Computed values

With r2SCAN+rVV10, we obtain for Pd₃CaSr₂Sb₄ [C222] a density of states within about 0.4 eV of the Fermi level of 0.402 states/eV per atom.
With r2SCAN+U, we obtain for K3Ce3PuO8 [R-3m] a largest spin moment within a sphere of 3.62 μB.
With a dielectric-dependent hybrid + spin-orbit coupling, we obtain for KₓAg₁₋ₓNbO₃ (x = 0.5)/BaZrₓGe₁₋ₓO₃ (x = 0.25) (substrate: BaZr₀.₂₅Ge₀.₇₅O₃(001)) a hole barrier from the first layer into the second of 0.053 eV, a calculated first layer's gap of 2.712 eV and a calculated second layer's gap of 3.768 eV.
Calculations on Ir₂La₅Ge [I4/mcm] with r²SCAN yield a states at the Fermi level of 0.84 per eV per atom.
Calculations on Zn₂CdO₃ [Cc] with r²SCAN yield an electrons per atom (filled shells, Cd 4d) of 9.9, a band centre from the valence band top (filled shells, Cd 4d) of -6.96 eV, an electrons per atom (filled shells, Zn 3d) of 9.9, a band centre from the valence band top (filled shells, Zn 3d) of -4.55 eV, an electrons per atom (filled shells, O 2p) of 5.4 and a band centre from the valence band top (filled shells, O 2p) of -2.74 eV.
With r²SCAN, we obtain for Fr2RbHg2F7 [I4/mmm] an electron density of states mass of 0.47 m_e, an effective density of conduction states at 300 K of 8.1e+18 per cm³, a distance to the next conduction band of 1.28 eV, a hole mass of 1.8 m_e, a hole density of states mass of 12 m_e and an effective density of valence states at 300 K of 9.9e+20 per cm³.
Calculations on PtRuZrSc [I4̄m2] with PBEsol yield a density of states within about 0.4 eV of the Fermi level of 0.704 states/eV per atom.
With SevenNet-l3i5 (machine-learned potential), we obtain for Ga₅CuY [P4/mmm] a shear modulus (Hill average) of 21.36 GPa, a Young's modulus (Hill average) of 58.54 GPa, an elastic constant C11 of 101.2 GPa, an elastic constant C12 of 53.54 GPa, an elastic constant C13 of 64.83 GPa and an elastic constant C33 of 112.2 GPa.
Calculations on Ag2ZnAuF6 [P-1] with r²SCAN yield a Curie Weiss temperature of -9.8 K.
Calculations on CsOH [Pnma] with r²SCAN yield a highest phonon frequency of 3631 cm-1, a highest longitudinal phonon frequency at gamma of 3631 cm-1, a mean phonon frequency of 645 cm-1, a Debye temperature of the mean phonon frequency of 1238 K, a widest phonon gap of 2690 cm-1 and a zero point energy of 120.0 meV/atom.
With r²SCAN, we obtain for SnCoHo [Pnma] an energy of formation of -0.51 eV per atom.
With r²SCAN, we obtain for TiGeO₄ (110) [Cmmm] (outermost layer O, subsurface Ti, from the bulk band edges) a surface electron affinity of 6.29 eV.
Calculations on ZrAgZn10 [Pmmm] with r²SCAN yield a nearest neighbours (Zn–Zn) of 2.41 Å, a nearest neighbours (Ag–Zn) of 2.81 Å and a nearest neighbours (Zr–Zn) of 2.99 Å.
With r²SCAN, we obtain for Au₃Pd₂La₃ [Cmcm] an interband ε2 (0.5 eV) of 81, an interband ε2 (0.75 eV) of 53, an interband ε2 (1 eV) of 34, an interband ε2 (1.25 eV) of 25, an interband ε2 (1.5 eV) of 20 and an interband ε2 (2 eV) of 14.
With M06-SX, we obtain for MgPd5Te [P4/mmm] a calculated band gap of 0.00 eV.
With r2SCAN with HSE06 band edges, we obtain for Fe_{Zn} in Zn₄Cu₂Sr₉O₁₄ [C2/m] (4i site at (0.39, 0, 0.8), under the growth conditions most favorable for the defect) a formation energy with Fermi level at valence band top (charge +1) of -1.41 eV and a formation energy with Fermi level at valence band top (charge 0) of 1.22 eV.
Calculations on Li_{Sr} in Y₂SrSi₃O₁₀ [P1̄] with r2SCAN with HSE06 band edges (remark: further charges may be stable) yield a zero phonon line (electron capture at charge 0) of 5.01 eV, a relaxation energy (electron capture at charge 0) of 1.39 eV, a mean phonon energy (electron capture at charge 0) of 71 meV, a lower bound on the Huang Rhys factor (electron capture at charge 0) of 19.6, a classical barrier to nonradiative capture (electron capture at charge 0) of 2.34 eV and an emission peak if radiative (electron capture at charge 0) of 3.61 eV.
Calculations on Ca2Ta2O7 [C2] with r2SCAN+D4 yield a volume of 12.8 Å³ per atom. As measured, Ca2Ta2O7 (Fd-3m) has a volume of 12.67 Å³/atom (diffraction).
Calculations on SnPdS [P2₁3] (300 K) with r²SCAN yield a frequency below which heat is carried in 100 nm grains (50%) of 60 cm-1 and a frequency below which heat is carried in 100 nm grains (90%) of 109 cm-1.
Calculations on MgBaSbF [P4/nmm] with r2SCAN+rVV10 yield a field gradient Vzz (Ba) of 7.10 ×10²¹ V/m², a field gradient's asymmetry (Ba) of 0.00, a quadrupole coupling size (Ba) of 40.5 MHz, a highest NQR line (Ba) of 20.3 MHz, a field gradient Vzz (Mg) of 0.054 ×10²¹ V/m² and a field gradient's asymmetry (Mg) of 0.00.
Calculations on ordered Sr₀.₅Ba₀.₅Br [R3̄m] (fixed SrCaBr₂ cell) with HSE06 yield a density of states within about 0.2 eV of the Fermi level of 0.598 states/eV per atom and a mean Fermi velocity of 3.616 10⁵ m/s.
Calculations on Cl on O's site in Pd(NO3)2 [P21/c] (site 4e at 0.03 0.19 0.21) with r2SCAN+rVV10 with HSE06 band edges yield a zero phonon line (hole capture at charge -1) of 2.25 eV, a relaxation energy (hole capture at charge -1) of 0.49 eV and an emission peak if radiative (hole capture at charge -1) of 1.77 eV.
Calculations on the (010) surface of ZnGePAs [Cc] (7.8 Å film) with PET-MAD-S 1.6 (machine-learned potential) yield a surface energy of 0.78 J/m².
With WC, we obtain for MnPd3Ni12 [P4/mmm] a net moment of 0.74 μB per atom.